Computed values

Calculations on Ti2AlN MAX phase with r²SCAN, from the optical spectrum yield a ħω_p (Drude) of 3.94 eV.

With optB88-vdW, we obtain for rock-salt TiN (+2.4% uniaxial deformation along [111]) an average volume per atom of 10 Å^3/atom. In experiments on unstrained TiN (Fm-3m), the volume is 9.51 Å³/atom (diffraction).

With PET-OMAD-S (machine-learned potential), we obtain for CuNiAl2 (Fm-3m, No. 225) (remark: without LO-TO splitting) a top zone-centre optical mode of 306 cm^-1.

Calculations on Co6PtGe (Pmm2, No. 25) with DFT (PBE) yield a density of 10.87 g/cc, a ΔE vs. competing phases of 61 meV/atom, a cohesive energy Ec of 4.98 eV/atom and a DOS at the Fermi level of 1.27 per eV per atom.

Calculations on NiSi2 (Fm-3m, No. 225) (-0.75% uniaxial deformation along [001]) with r2SCAN meta-GGA yield an electronic density of states near the Fermi level (within about 0.2 eV) of 0.271 states/eV per atom, an average Fermi velocity of 6.626 10⁵ m/s, an intraband plasma frequency ωp (isotropic average) of 5.309 eV, a free-carrier plasma energy in the ab plane of 5.380 eV, a c-axis Drude plasma frequency of 5.165 eV and a ρ0λ averaged over transport directions of 13.99 10⁻¹⁶ Ω m². In the lab, unstrained NiSi2 (Fm-3m) shows a plasma energy of 4.6 eV (Drude fit to optical constants).

Calculations on ordered AlSe0.5S0.5 (P3m1, No. 156) (under biaxial strain of +1.6% in the (0001) plane, other dimensions fixed) with PBE+D3(BJ) yield a mean nearest-neighbor separation of 2.399 Å, a minimum first-shell coordination distance d_min of Se of 2.443 Å and a longest Se–neighbour distance in the first coordination sphere of 2.444 Å.

With r²SCAN+rVV10, we obtain for K3Pd2As4 (Amm2, No. 38) an average volume per atom of 31 Å^3/atom.

Calculations on Nb4GeAs3 (C2, No. 5) with r2SCAN meta-GGA yield a density of 7.86 g/cc, a ΔE vs. competing phases of 65 meV/atom, a cohesive energy Ec of 5.42 eV/atom and a DOS at the Fermi level of 0.50 per eV per atom.